DFT results

[r2SCAN+rVV10 shifted to the HSE06 gap] RbAg2PS4 (space group I-42m): computed blueshift of the absorption onset from the bandgap = 1.13 eV, energy at which direct absorption first reaches 10 per micrometre = 3.84 eV, coefficient of direct absorption for 589 nm light = 0.00 per μm, photovoltaic efficiency limit of a 0.5 μm film from direct optical transitions = 1.4 %
[PBEsol] MoPt2Cu (space group P4/mmm): average volume per atom = 14.1 Å^3/atom
[r2SCAN] In2Pd4La (101) surface (space group I4/mmm, tetragonal), 13.1 Å film: workfunction = 4.40 eV
[PBE+D3] nitinol austenite: bulk modulus = 174 GPa; vs experiment: bulk modulus = 140 GPa (B2)
[r2SCAN] Ir2TaMg (112) surface (space group I4/mmm, tetragonal), Ir2TaMg-terminated, with Ir2TaMg beneath: direction-averaged surface stress (tensile positive) = 2.9 N/m
[r2SCAN] IrSc3Si3 (space group Pnma, orthorhombic): ⟨q_Bader⟩(Sc) = 1.52 e, ⟨q_Bader⟩(Ir) = -2.18 e, ⟨q_Bader⟩(Si) = -0.79 e
[PBEsol] RhYPO (space group P4/nmm, tetragonal): density of electronic states g(E) within roughly 0.2 eV on either side of the Fermi level = 0.475 states/eV per atom, G_Hill = 52.53 GPa, Hill-averaged Young's modulus = 137.5 GPa, elastic modulus C11 = 231.6 GPa, elastic modulus C12 = 94.72 GPa, elastic modulus C13 = 79.41 GPa
[G0W0@PBE] K3SmAs2S8 (space group C2/c), on the r2SCAN+rVV10 structure (remark: 4f levels left out): computed minimum vertical gap between the valence and conduction bands = 3.43 eV; vs experiment: band gap = 2.2 eV (UV/vis/NIR spectroscopy)
[r2SCAN+rVV10 shifted to the HSE06 gap] ULa3Cs3S8 (space group R-3m, rhombohedral): RI (long-wavelength limit) = 2.02, ion-clamped dielectric constant = 4.07, refractive index at 589 nm = 2.09, long-wavelength Δn = 0.128, optical anisotropy Δn (589 nm) = 0.166, energy at which direct absorption first reaches 1 per micrometre = 2.58 eV
[HSE06] ordered RaHf0.75Ti0.25O3 (space group P4/mmm, tetragonal): ΔHf = -3.28 eV/atom
[r2SCAN] W2TiTa (space group Imm2, orthorhombic): dimensionless electron–phonon coupling λel-ph = 0.492, mean free path of electrons at 300 K = 5.831 nm
[r2SCAN+rVV10] ordered ZnSe0.25S0.75 (space group P-43m, cubic): ρ = 4.51 g cm⁻³, signed distance to the hull of all other phases (positive above) = 8 meV per atom, cohesion energy = 3.25 eV/atom
[r2SCAN+rVV10] Sr4SnTe5 (space group I4): shortest Sn–Te distance = 3.02 angstrom, shortest Sr–Te distance = 3.31 angstrom
[HSE06+D3] PtS2 (space group R-3m), sheet, 2 layers: energy of cleavage = 0.34 J/m2
[r2SCAN with HSE06's shift] amorphous silicon boron aluminum oxynitride (Si0.75B0.13Al0.12O1.458N0.278) (remark: a learned potential made the glass): computed Eg (Tauc) = 6.104 eV, refractive index at 633 nm = 1.535
[r2SCAN+rVV10] Sr5Ba2Sb3O2 (space group I4/mmm, tetragonal): free-carrier plasma frequency = 1.57 eV, rms band velocity at the Fermi level = 2.53 ×10⁵ m/s, λ × ρ0 = 61.8 ×10⁻¹⁶ Ω m², lowest plasma frequency ωp = 0.71 eV, maximum Drude plasma frequency = 1.86 eV, resistivity–mean free path product along the best axis = 44.8 ×10⁻¹⁶ Ω m²
[r2SCAN with HSE06 band edges] Cu4Zr7S16 (space group R3m), Cu vacancy, site 3a at 0 0 0.12 (remark: further charges may be stable): (0/-) charge transition level above the VBM = 0.02 eV, (0/-) charge transition level below the CBM = 1.07 eV
[r2SCAN+rVV10 with HSE06 band edges] trigonal SrMg2As2(0001)/orthorhombic Te2SO7(110): valence band offset Ev(SrMg2As2) − Ev(Te2SO7) = 2.55 eV, conduction band offset Ec(SrMg2As2) − Ec(Te2SO7) = -0.419 eV
[LDA] CrCdGaF6 (space group P312) (remark: doubtful: it relaxed to a cell whose proportions differ from the given one's by over 8%): average electron effective mass = 1.38 m0
[r2SCAN] cubic Laves phase Co2Ta: unsigned on-site spin magnetic moment (Ta, w/ SOC) = 0.21 μ_B, unsigned on-site spin magnetic moment (Co, w/ SOC) = 1.51 μ_B, net spin moment with SOC = 3.09 μB per formula unit
[r2SCAN+rVV10] In2Te2Se (010) surface (space group Cc, monoclinic): E_surf = 0.41 J/m2
[rMS-RPBEl] ordered Cd0.5Zn0.5GeBi2 (space group I-4, tetragonal), -4.5% biaxial strain in the (001) plane, other dimensions held: density of electronic states g(E) within roughly 0.2 eV on either side of the Fermi level = 0.104 states/eV per atom
[r2SCAN] AgPtSr2 (space group P4/mmm, tetragonal): number of 5d electrons per platinum atom in filled states = 9.6, normalized first moment of the occupied Pt 5d projected density of states about EF = -2.72 eV, number of 4d electrons per silver atom in filled states = 9.9, normalized first moment of the occupied Ag 4d projected density of states about EF = -5.02 eV
[r2SCAN+rVV10] HfNiCl6 (space group P-31c, trigonal): computed bandgap = 2.78 eV